Computed values

Ag-Sn compound AgSn in P3̄m1, #164 by GGA-PBEsol -> lowest q = 0 optical phonon frequency ν_opt (minus sign if imaginary) 21.30 cm⁻¹
F₅S₃Sb in P1, #1 by r2SCAN+D4 -> calculated E_gap 0.2 eV
As₂F₁₄S₂ in P1, #1 by r2SCAN+D4 -> density 2.94 g/cm³, E_hull (compound itself excluded from the hull) 79 meV atom⁻¹
aluminium arsenate (AlAsO₄) in I4̄, #82 by GGA-PBE -> εs 4
Mo₅Sb₂Si(110) in I4/mcm, #140 by r2SCAN meta-GGA (remark: perhaps lowered by a distortion) -> surface energy γ 1.2 J m⁻²
RaPbHf2S6 in R3 by r2SCAN+rVV10 -> εs 53
Heusler AlFe₂V, (110) in-plane biaxial strain of +1% by GGA-PBE -> lowest q = 0 optical phonon frequency ν_opt (minus sign if imaginary) 221.7 cm⁻¹
cubic antiperovskite Ca₃NSb by PET-OMAD-S (machine-learned potential) -> atomic volume 22 A^3/atom [experiment: volume = 22.87 Å³/atom (diffraction)]
potassium niobium selenide (KNbSe₃) in Cmc2₁, #36 by r2SCAN meta-GGA -> density 4.32 g/cm³, E_hull (compound itself excluded from the hull) 21 meV atom⁻¹, crystal binding energy relative to isolated atoms 4.07 eV per atom
praseodymium nickel platinum oxide (Pr₂NiPtO₆) in P2₁/c, #14 by r2SCAN meta-GGA (remark: 4f moments left out) -> highest magnetic moment on any atom 1.58 μ_B, μ_0M_s 0.00 T, energy of the lowest non-ferromagnetic order relative to the ferromagnetic state -4 meV per magnetic atom
barium uranium molybdenum oxide (BaUMoO₇) in Cmcm, #63 by r2SCAN+rVV10 -> calculated Eg (direct) 2.00 eV
strontium metavanadate (SrV₂O₆) in C2/m, #12, NM calculation by r2SCAN+rVV10 -> heat of formation -2.7 eV per atom
BrCl₃PbSr in Pmn2₁, #31 by HSE06 hybrid DFT -> calculated Eg (direct) 4.48 eV
potassium palladium antimonide (K₂PdSb₂) in Cmcm, #63 by r2SCAN+rVV10 -> magnetization M 0.0 Bohr magnetons per atom
antimony sulfide (Sb₂S₃) in P3̄m1, #164, 2D sheet, 2 ML by PET-OMat-S+D3(BJ) (machine-learned potential) -> energy of cleavage 0.3 J m⁻²
NaTaCl6 in P42/m by r2SCAN+rVV10 -> magnetization M 0.0 Bohr magnetons per atom